Simulation summary

Calculations on Pb3HgS2Se2 (space group R3m) with DFT (LDA) yield a formation energy per atom of -0.4 eV atom⁻¹.
Calculations on BiMnO3 (space group C2/c) with vdW-DF2 yield a formation energy per atom of -1.7 eV atom⁻¹.
Calculations on CdPb2Se3 (space group Immm) with DFT-PBEsol yield a formation energy per atom of -0.5 eV atom⁻¹.
Calculations on Al2RuTi3N2 (space group P3m1) with WC (remark: doubtful: it includes the strain energy of another functional's geometry) yield a formation energy per atom of -1.0 eV atom⁻¹.
With PET-OMat-S (machine-learned potential), we obtain for PbAgNaSe2 (space group P2/c) a formation energy per atom of -0.5 eV atom⁻¹.
With r2SCAN+U, we obtain for AlCo2LaO5 (space group P3) a formation energy per atom of -2.5 eV atom⁻¹.
Calculations on PtSi2 (space group Pnnm) with DFT-HSE06 yield a formation energy per atom of -0.5 eV atom⁻¹.
With TM, we obtain for Cd5SSeTe3 (space group R3m) (R3m order with 21% unlike pairs) (remark: doubtful: it includes the strain energy of another functional's geometry) a formation energy per atom of -0.4 eV atom⁻¹.
Calculations on ZnRa2Sb2 (space group Ibam) with r2SCAN+rVV10 yield a formation energy per atom of -1.0 eV atom⁻¹.
Calculations on Tc2HgLaO8 (space group P-3m1) with r2SCAN+rVV10 yield a formation energy per atom of -1.8 eV atom⁻¹.
Calculations on PtRh6Ni2 (space group C2/m) with DFT-r2SCAN yield a formation energy per atom of 0.0 eV atom⁻¹.
With WC, we obtain for In2Co (space group P4/mmm) (remark: doubtful: it includes the strain energy of another functional's geometry) a formation energy per atom of 0.0 eV atom⁻¹.
With SevenNet-l3i5 (machine-learned potential), we obtain for ordered SnS0.2Se0.8 (space group I4/mmm) a formation energy per atom of -0.4 eV atom⁻¹.
With DFT-r2SCAN, we obtain for sodium monouranate (space group Pbam) a formation energy per atom of -2.8 eV atom⁻¹. In experiments on it, the formation enthalpy is -1897.7 kJ/mol (α, 298.15 K, solution calorimetry).
Calculations on Zn3Zr3O (space group Fd-3m) with DFT-PBEsol yield a formation energy per atom of -1.0 eV atom⁻¹.
Calculations on GeAl2S4 (space group C2/m) with RPA@r2SCAN yield a formation energy per atom of -1.0 eV atom⁻¹.
Calculations on Al2B3N3P2 (space group R3m) with vdW-DF2 yield a formation energy per atom of -0.4 eV atom⁻¹.
With r2SCAN+rVV10, we obtain for ordered LiTlSe1.5S0.5 (space group C2) a formation energy per atom of -0.7 eV atom⁻¹.
Calculations on gallium suboxide (space group Pc) with DFT-r2SCAN yield a formation energy per atom of -1.1 eV atom⁻¹. In experiments on Ga2O (phase not stated), the formation enthalpy is -85 kcal/mol (298 K).
With DFT-r2SCAN, we obtain for Ga3Sc10As3 (space group P-62m) a formation energy per atom of -0.9 eV atom⁻¹.
Calculations on cobalt disulfide (space group Pa-3) with HSE06+D3 yield a formation energy per atom of -0.6 eV atom⁻¹. As measured, it has a formation enthalpy of -153.1 kJ/mol, or -0.5289 eV/atom (cubic, 298 K).
Calculations on Ba2Sr2Bi2O (space group I4/mmm) with MACE-MPA-0 (machine-learned potential) yield a formation energy per atom of -1.4 eV atom⁻¹.
Calculations on CuRuScMg (space group F-43m) with DFT (LDA) yield a formation energy per atom of -0.2 eV atom⁻¹.
With DFT-r2SCAN, we obtain for Ir5W4Nb (space group P4/mmm) a formation energy per atom of -0.4 eV atom⁻¹.
Calculations on ordered Sr0.75Ca0.25O (space group Cmmm) with DFT-r2SCAN yield a formation energy per atom of -3.0 eV atom⁻¹.
Calculations on Al10Ir2Sr (space group Cmcm) with DFT-r2SCAN yield a formation energy per atom of -0.6 eV atom⁻¹.
Calculations on C15 Ir2Sc with vdW-DF-cx yield a formation energy per atom of -0.7 eV atom⁻¹. In experiments on Ir2Sc (Fd-3m), the formation enthalpy is -198.9 kJ/mol (powder, direct synthesis calorimetry).
Calculations on Ba3Pd3In8 (space group Immm) with DFT-r2SCAN yield a formation energy per atom of -0.6 eV atom⁻¹.
With DFT-r2SCAN, we obtain for TaHfGe (space group Pnma) a formation energy per atom of -0.6 eV atom⁻¹.
With SevenNet-l3i5 (machine-learned potential), we obtain for Sn2CuAg2Pd (space group Immm) a formation energy per atom of -0.1 eV atom⁻¹.
With DFT-r2SCAN, we obtain for SrMgAg2 (space group P63/mmc) a formation energy per atom of -0.2 eV atom⁻¹.
Calculations on Sc6TeSe5 (space group C2/m) with DFT-r2SCAN yield a formation energy per atom of -1.7 eV atom⁻¹.